Simulation summary

Calculations on ScCoH3 [Cmcm] with r2SCAN yield a mean atomic volume of 8 A^3/atom.
Calculations on L12 ScAl3 [Pm-3m] (+2.4% biaxial strain in the (111) plane) with PBEsol yield a room-temperature resistivity of 8 μΩ·cm.
Calculations on Ni3Sn-type Ti3In with PBE yield a density of 5.90 g/cm³, a formation energy with respect to competing phases of -53 meV atom⁻¹, a cohesive energy E_c of 4.67 eV per atom and a D(E_F) of 0.78 per eV per atom.
With r²SCAN+rVV10, we obtain for NaBe2(BO3)F2 (sodium beryllium borate fluoride) [R32, No. 155] a shear modulus of elasticity of 47 GPa and a Young's modulus of 112 GPa.
Calculations on TlPb3F9 [R-3, No. 148] with r²SCAN+rVV10 yield a density of 8.13 g/cm³ and a cohesive energy E_c of 3.91 eV per atom.
With AFQMC on the volume (with the RPA's size correction and r²SCAN's curve), we obtain for cubic double perovskite Sr2AlSbO6 an equilibrium volume V_0 from auxiliary-field QMC of 11.71 A^3/atom and a bulk modulus from auxiliary-field quantum Monte Carlo of 179 GPa.
Calculations on a sheet of PtO2 (two layers, parallel, O over O) with vdW-DF-C09 yield a binding energy per unit area between the two layers of 0.362 J m-2.
Calculations on ThSnPo [I4/mmm, No. 139] with r²SCAN+rVV10 yield a mean atomic volume of 31 A^3/atom.
Calculations on PbSi4CGe4 [Imm2] (+3% biaxial strain in the (001) plane, other dimensions held) with r2SCAN yield a mean nearest-neighbor separation of 2.361 Å, a shortest C–neighbor distance in the first coordination shell of 2.131 Å and a maximum first-shell C–neighbour separation r_max of 2.131 Å.
With MACE-MPA-0 (machine-learned potential), we obtain for In2AlN2As [Pm, No. 6] (biaxial ε_∥ = +1.6%, (010) plane) an E_strain of 4.004 meV atom⁻¹ and an average in-plane stress (tensile positive) of 2.253 GPa.
With PBE, we obtain for hexagonal magnesium diboride (uniaxially strained by -0.8% along [0001]) a mean atomic volume of 10 A^3/atom. Experimentally, unstrained MgB2 (P6/mmm) has a volume of 9.68 Å³/atom (diffraction).
Calculations on Ge2PoO6 [C2/c] (no spin) with r²SCAN+rVV10 yield a density of 7.43 g/cm³ and a cohesive energy E_c of 4.69 eV per atom.
Calculations on Nb3AsI6 [P-6] with r²SCAN+rVV10 yield a mean atomic volume of 34 A^3/atom.
Calculations on ThSiS [I4/mmm, No. 139] with r²SCAN, for the best-conducting or the mean polarisation (remark: above a zero of ε1 at 1.48 eV that is too damped to count) yield a ħω_p of the lowest plasmon (most conductive polarisation or polarisation average) of 17.45 eV.
Calculations on Ba2CdO3 [Cmcm] with r²SCAN+rVV10 yield a total magnetic moment per atom of 0.0 μ_B/atom.
Calculations on ZrVF6 [Fm-3m, No. 225] with PBE+U yield an ε_inf of 2.41, a lowest optical phonon frequency ω_opt(Γ) of 33 1/cm and an ω_max(Γ) with LO–TO splitting of 613 1/cm.
With r2SCAN, we obtain for KNbMoO6 [P1] a mean atomic volume of 16 A^3/atom.
With HSE06, we obtain for BaAg3CuS3 [Cmcm, No. 63] a calculated E_gap of 2.2 eV.
With r2SCAN, we obtain for Ti2Pd2In [P4/mbm, No. 127] a mean atomic volume of 17 A^3/atom.
Calculations on TiTaC2 [R-3m, No. 166] with PET-MAD-S 1.6 (machine-learned potential) yield a formation energy of -0.9 eV per atom.
With r²SCAN+rVV10, we obtain for SnB4O7 (tin(II) tetraborate) [Pmn2_1, No. 31] a total magnetic moment per atom of 0.0 μ_B/atom.
With r²SCAN+rVV10, we obtain for HfI2 [P2_1/m, No. 11] a total magnetic moment per atom of 0.0 μ_B/atom.
Calculations on α-potassium acid fluoride with PET-MAD-S 1.6 (machine-learned potential) yield a formation energy of -2.4 eV per atom. As measured, KHF2 (I4/mcm) has a formation enthalpy of -928.4 kJ/mol (298 K).
With HSE (33% exact exchange), we obtain for CuGaSe2, doped with 10^19 cm⁻³ Li, grown at 700 °C with anion share 1 and copper share 1 an acceptor energy level of 0.0408 eV.
With r2SCAN, we obtain for Ca2ZnP2 [Pmmn] a total magnetic moment per atom of 0.0 μ_B/atom.
With PBE, we obtain for Rb2PtP2 [Cmcm, No. 63] a density of 4.74 g/cm³ and a cohesive energy E_c of 3.35 eV per atom.
Calculations on FeNbTe2 [Pmna, No. 53] with r²SCAN+rVV10 yield a mean atomic volume of 24 A^3/atom. Experimentally, it has a volume of 22.38 Å³/atom (diffraction).
Calculations on the (10-10) surface of wurtzite GeC [P63mc] (11.3 Å film, hydrogen-capped) with PBE+D3(BJ) yield an E_vac − E_VBM of 4.4 eV.
Calculations on an atomically thin sheet of BiSb3Se3Te3 [Pm, No. 6] (1-layer slab) with PET-OMat-S+D3(BJ) (machine-learned potential) yield a cleavage energy of 0.4 J m-2.
Calculations on NbSiC2 [P3m1, No. 156] with MACE-MPA-0 (machine-learned potential) yield a B_0 of 136 GPa.
With rev-vdW-DF2, we obtain for NbW2 [I4/mmm] a mean atomic volume of 17 A^3/atom.
Calculations on NaZnPO4 [I-4] with PBEsol yield a formation energy of -2.1 eV per atom.